Calculated properties

When monoclinic Hg2MgS3 (Cc) (under uniaxial strain of +3.6% in the [010] direction, other dimensions fixed) is calculated with HSE06, the calculated energy gap is 1.5 eV.
We ran HSE06 on monoclinic CrW2 (C2/m) (cell parameters taken from VW2) and found that its calculated energy gap is 0.0 eV.
When trigonal AgAl3IrMo3 (P3m1) is calculated with HSE06, the calculated energy gap is 0.0 eV.
We ran HSE06 on monoclinic Ca2GaPd6 (C2/m) and found that its calculated energy gap is 0.0 eV.
When trigonal Al4Mo2O9 (P-3c1) is calculated with HSE06, the calculated energy gap is 3.1 eV.
When Zn2AlO2N (Cmc21) is calculated with evGW0, the calculated energy gap is 4.2 eV.
We ran HSE06 on monoclinic GeIn2Te6 (C2/c) and found that its calculated energy gap is 1.2 eV.
We ran r2SCAN+rVV10 on orthorhombic Pb3Si3Sn2 (Cmm2) ((001) biaxial strain, ε = -1%) and found that its calculated energy gap is 0.0 eV.
When triclinic Ag2BaS3SeSn (P1) is calculated with HSE06, the calculated energy gap is 1.2 eV.
When orthorhombic Ni2Sc7Te2 (Imm2) (+1.5% uniaxial strain parallel to [100]) is calculated with r2SCAN+rVV10, the calculated energy gap is 0.0 eV.
When orthorhombic AmBe2O7Si2 (Pmn2_1) is calculated with HSE06, the calculated energy gap is 2.7 eV.
We ran HSE06+D3 on triclinic C6H16Al2Cl4N2 (P-1) (-0.5% uniaxial strain parallel to [010]) and found that its calculated energy gap is 7.0 eV.
When orthorhombic Ac4CuLiO8 (Cmmm) is calculated with HSE06, the calculated energy gap is 1.6 eV.
When RbCa2As5 (Cmc21) is calculated with HSE06, the calculated energy gap is 1.1 eV.
We ran TASK on cubic C3GeSi4 (P-43m) (pressurized to 16 GPa) and found that its calculated energy gap is 0.0 eV.
We ran r2SCAN on orthorhombic Al4PdY2Zn (Amm2) and found that its calculated energy gap is 0.0 eV.
When the (110) facet of tetragonal ordered Hg0.5Zn0.5O (I-42d) (film thickness 7.0 Å) is calculated with r2SCAN, the calculated energy gap is 1.6 eV.
When orthorhombic Ru5Ta3 (Pbam) is calculated with r2SCAN, the calculated energy gap is 0.0 eV.
When double perovskite AlH6K2Li ((001) biaxial strain, ε = +0.8%) is calculated with r2SCAN+D3(BJ)-ATM, the calculated energy gap is 3.1 eV.
We ran LDA (VWN) on tetragonal As2BaCo2 (I4/mmm) and found that its calculated energy gap is 0.0 eV. Measurements on it find a band gap of 0 eV (a metal, no gap).
We ran HSE06 on orthorhombic IrV (Cmcm) and found that its calculated energy gap is 0.0 eV.
We ran PBEsol on tetragonal BeMg3S4 (I-42m) and found that its calculated energy gap is 3.4 eV.
When tetragonal AgAuBaMg2 (I4mm) is calculated with HSE06, the calculated energy gap is 0.0 eV.
We ran rVV10 on orthorhombic HfS12Se4TaW6 (Imm2) and found that its calculated energy gap is 0.0 eV.
When monoclinic MoNbS2Se2 (Cm) is calculated with rev-vdW-DF2, the calculated energy gap is 0.0 eV.
We ran r2SCAN on orthorhombic dichromium carbide (Fddd) and found that its calculated energy gap is 0.0 eV.
When monoclinic Ge5Ir2 (C2/c) is calculated with r2SCAN, the calculated energy gap is 0.0 eV.
When monoclinic GePd5 (C2/m) (cell parameters taken from Cu5Ge) is calculated with HSE06, the calculated energy gap is 0.0 eV.
We ran r2SCAN on the (001) facet of orthorhombic Ge2LaLi (Pnma) (film thickness 21.5 Å) and found that its calculated energy gap is 0.0 eV.
We ran HSE06 on monoclinic ordered BaTe0.75S0.25 (P2/c) and found that its calculated energy gap is 2.3 eV.
When CsLiSnCl6 (P312) is calculated with sX-LDA, the calculated energy gap is 4.1 eV.
We ran HSE06 on monoclinic gallium monoselenide (C2/m) and found that its calculated energy gap is 1.5 eV. Experiment gives GaSe (phase not stated) a band gap of 2.0 eV (approximate value).